Calculated properties

At the DFT (PBEsol) level, Be<sub>4</sub>SeS<sub>3</sub> (P-43m) shows an average linear thermal expansion coefficient at 300 K of 6.144 10⁻⁶/K, a Grüneisen coefficient at a temperature of 300 K of 0.820, a constant-pressure heat capacity at 300 K of 148.56 J/(mol K) and a S(298.15 K) of 133.84 J/(mol K).

At the PET-OMAD-S (machine-learned potential) level, Sn<sub>2</sub>Si (I4<sub>1</sub>/amd) shows an average linear thermal expansion coefficient at 300 K of 15.66 10⁻⁶/K, a Grüneisen coefficient at a temperature of 300 K of 1.756, a constant-pressure heat capacity at 300 K of 73.77 J/(mol K) and a S(298.15 K) of 128.94 J/(mol K).

According to PET-OMAD-S (machine-learned potential), Mg<sub>4</sub>SrBaSb<sub>4</sub> (C2/m) has an average linear thermal expansion coefficient at 300 K of 14.64 10⁻⁶/K, a Grüneisen coefficient at a temperature of 300 K of 1.278, a constant-pressure heat capacity at 300 K of 242.6 J/(mol K) and a S(298.15 K) of 389.9 J/(mol K).

According to DFT (PBE), B1 LiH (remark: doubtful) has an average linear thermal expansion coefficient at 300 K of 30.28 10⁻⁶/K, a Grüneisen coefficient at a temperature of 300 K of 1.179, a constant-pressure heat capacity at 300 K of 28.06 J/(mol K) and a S(298.15 K) of 18.798 J/(mol K). When it is measured, the linear thermal expansion coefficient is 52.4 10⁻⁶/K (polycrystal, 300 to 755 K, mean, pressed rods, dilatometry), the heat capacity is 27.96 J/(mol K) (298 K) and the standard entropy is 20 J/(mol K) (298.15 K, evaluated compilation).

According to PET-OMAD-S (machine-learned potential), NbFeAs (F-43m) has an average linear thermal expansion coefficient at 300 K of 6.738 10⁻⁶/K, a Grüneisen coefficient at a temperature of 300 K of 1.454, a constant-pressure heat capacity at 300 K of 68.79 J/(mol K) and a S(298.15 K) of 80.04 J/(mol K).

According to DFT (PBEsol), Al<sub>2</sub>SbAs (P-4m2) has an average linear thermal expansion coefficient at 300 K of 4.072 10⁻⁶/K, a Grüneisen coefficient at a temperature of 300 K of 0.525, a constant-pressure heat capacity at 300 K of 90.12 J/(mol K) and a S(298.15 K) of 122.60 J/(mol K).

At the DFT (PBEsol) level, NaCl-type BaTe shows an average linear thermal expansion coefficient at 300 K of 14.71 10⁻⁶/K, a Grüneisen coefficient at a temperature of 300 K of 1.450, a constant-pressure heat capacity at 300 K of 50.16 J/(mol K) and a S(298.15 K) of 100.08 J/(mol K). Measurements on BaTe (Fm-3m) find a standard entropy of 99.6 J/(mol K) (298 K).

According to PET-OMAD-S (machine-learned potential), fcc Ca (Fm-3m) has an average linear thermal expansion coefficient at 300 K of 20.97 10⁻⁶/K, a Grüneisen coefficient at a temperature of 300 K of 1.117, a constant-pressure heat capacity at 300 K of 24.82 J/(mol K) and a S(298.15 K) of 41.72 J/(mol K). When it is measured, the linear thermal expansion coefficient is 22 10⁻⁶/K (α (A1), 273 to 373 K), the Grüneisen parameter is 1.16 (from cV/beta extrapolated to 0 K), the heat capacity is 25.9 J/(mol K) (298.15 K, evaluated compilation) and the standard entropy is 41.2 J/(mol K) (298.15 K).